rock-salt KBr (Fm-3m) / DFT-PBEsol / isotropically averaged linear thermal expansion coefficient (TEC) at 300 K: 38.62 ×10⁻⁶ K⁻¹ / overall Grueneisen parameter (T = 300 K): 1.591 / Cp (300 K): 51.74 J/(mol K) / entropy at 298.15 K: 95.62 J/(mol K) [observed: linear thermal expansion coefficient = 38.5 10⁻⁶/K (rocksalt), Grüneisen parameter = 1.47 (high-temperature harmonic limit, corrected to fixed volume, thermal expansion and bulk modulus), heat capacity = 53.62 J/(mol K) (298 K), standard entropy = 95.9 J/(mol K) (298.15 K, evaluated compilation)]
NaLaMgTeO6 (R3) / a learned potential, harmonic, at constant volume, on a structure that the potential relaxed and DFT didn't / MLIP harmonic CV(298 K): 190 J/(mol K)
BBeGa2Th (I4mm, tetragonal), element: B / PET-MAD, harmonic, at constant volume, on a structure that the potential relaxed and DFT didn't / MLIP harmonic CV(298 K): 109.0 J/(mol K)
F4LuRb (R-3m, rhombohedral) / PBEsol, harmonic / ratio of upper to lower edge frequency of the lowest phonon band gap (PBEsol, 1 if no gap): 1 / ZPE (PBEsol): 39.2 meV per atom / vibrational contribution to the entropy at T = 298 K from DFT-PBEsol: 187.8 J/(mol K)
Li2MgIn (Fm-3m) / PBEsol, quasi-harmonic to first order, at constant pressure, with the electrons' part, if any / PBEsol specific heat at constant pressure at 300 K: 94.8 J/(mol K)
cubic zirconium carbide (ZrC) / PET-OMAD-S (machine-learned potential) / isotropically averaged linear thermal expansion coefficient (TEC) at 300 K: 4.318 ×10⁻⁶ K⁻¹ / overall Grueneisen parameter (T = 300 K): 1.198 / Cp (300 K): 38.22 J/(mol K) / entropy at 298.15 K: 34.80 J/(mol K) [observed: linear thermal expansion coefficient = 6.7 10⁻⁶/K (fcc), heat capacity = 38 J/(mol K), standard entropy = 7.96 cal/(mol K) (single crystal, 298.15 K)]
γ-titanium aluminide (TiAl) (P4/mmm, tetragonal) / DFT-PBEsol / isotropically averaged linear thermal expansion coefficient (TEC) at 300 K: 9.197 ×10⁻⁶ K⁻¹ / overall Grueneisen parameter (T = 300 K): 1.386 / Cp (300 K): 46.14 J/(mol K) / entropy at 298.15 K: 49.02 J/(mol K) [observed: TiAl (δ): standard entropy = 52.3 J/(mol K) (298 K); TiAl (L1_0, P4/mmm): linear thermal expansion coefficient = 11 10⁻⁶/K]
Pb3SrTe4 (Pm-3m, cubic) / PET-OMAD-S (machine-learned potential) / isotropically averaged linear thermal expansion coefficient (TEC) at 300 K: 21.01 ×10⁻⁶ K⁻¹ / overall Grueneisen parameter (T = 300 K): 1.928 / Cp (300 K): 204.32 J/(mol K) / entropy at 298.15 K: 429.76 J/(mol K)
PaSiTc2 (Fm-3m, cubic) / PET-OMat, quasi-harmonic to first order, at constant pressure (on a structure that the potential relaxed and DFT didn't) / Cp at 300 K (MLIP): 98.0 J/(mol K)
Br2Cs3GeI3 (Amm2, orthorhombic) / a learned potential, harmonic, on a structure that the potential relaxed and DFT didn't / ω_upper/ω_lower of the lowest phonon gap (MLIP, 1 if none): 1 / vibrational zero-point energy calculated with a machine learning force field: 12.5 meV per atom / MLIP vibrational entropy S_vib at 298 K: 513.9 J/(mol K)
TcSb (P63/mmc) / r2SCAN, quasi-harmonic to first order, at constant pressure / Cp(300 K) from r2SCAN: 49.2 J/(mol K)
Li4O5U (I4/m, tetragonal) / r2SCAN+U, harmonic / upper limit over lower limit of the lowest-frequency gap in the r2SCAN+U phonon spectrum (set to 1 without a gap): 1 / E_ZPE (r²SCAN+U): 62.6 meV per atom / r2SCAN+U vibrational entropy S_vib at 298 K: 192 J/(mol K) / vibrational heat capacity Cv at 298 K from r2SCAN+U harmonic phonons: 197 J/(mol K)